Crystal & Space group & System & Theory & Remark & Result & lab value \\
\hline
BaCd2O3 & Imm2 & - & HSE & - & computed smallest valence-to-conduction band separation at the same k-point 2.42 eV; computed band gap with SOC 1.65 eV & - \\
CsSbClF3 & I-42m & (101) surface, ending in half a plane of F over half a plane of F and F, from the bulk band edges & HSE & - & surface ionization potential (IP) 7.27 eV & - \\
Cd2BiNaO4 & I-4m2 & - & HSE & - & computed electronic band gap 1.45 eV & - \\
Fe3V4Nb2N3 & C2/c & - & r²SCAN & - & maximum spin moment within an atomic sphere 2.76 μB; stabilization energy of the best altermagnetic state over the best competing magnetic state -142 meV per magnetic atom & - \\
GaCo5Mn6 & Pmmm & double counting: fixed, bands: r2scan, kelvin: 600 & r²SCAN+DMFT at 600 K with a fixed double counting, paramagnetic & - & charge gap of the paramagnetic DMFT solution 0.0 eV; largest screened local moment along one axis from paramagnetic DMFT 3.33 μB; largest equal-time local moment ⟨m_z²⟩^(1/2) from dynamical mean-field theory (DMFT) 3.54 μB & - \\
Co2CuBaF8 & P-1 & - & r²SCAN+U & - & shear modulus 20.0 GPa; Young's modulus (Y) 51.9 GPa; lateral contraction ratio ν 0.30; ρ 4.48 g cm⁻³; inverse volume compressibility 38.0 GPa; Ranganathan–Ostoja-Starzewski anisotropy index 1.3 & - \\
ZnPdLaGe2 & I-4m2 & - & optB88-vdW & without LO-TO splitting & ω_max(Γ) 213 cm^-1 & - \\
difluorochlorine(III) tetrafluoroborate & P21/c & - & r²SCAN+rVV10 shifted to the HSE06 gap & - & principal refractive index at 589 nm (10° from a) 1.43; refractive index along the b axis at 589 nm 1.49; refractive index at 589 nm for light polarized nearly perpendicular to the ab plane 1.63 & - \\
AuCrTi2 & P4/mmm & - & r²SCAN & - & Ti atomic magnetic moment μ(Ti) -0.45 μB; Cr atomic magnetic moment μ(Cr) 1.22 μB & - \\
SnSrP & P4/nmm & - & PBEsol + SOC & - & plasma frequency ω_p 4.1 eV; v_F,rms 0.80 ×10⁶ m/s; N(E_F) for both spins 0.27 per eV per atom; total e–ph coupling constant 0.46; transport electron-phonon coupling constant 0.51; phonon energy ħω where cumulative λ_tr(ω) reaches λ_tr/2 9.3 meV & electron–phonon coupling constant = 0.55 (tetragonal CaGaN type, single crystal, by McMillan's formula, heat capacity with inverted McMillan formula) \\
CuAgPd & P3m1 & - & SevenNet-l3i5 (machine-learned potential) & - & K_0 134 GPa & - \\
Cd3Mg2TeS4 & I-4m2 & N_S, 4f site at (0, 0.5, 0.64), at the chemical potential limit giving the lowest defect formation energy & r²SCAN+rVV10 with HSE06 band edges & further charges may be stable & E_form (E_F at midgap) 2.14 eV & - \\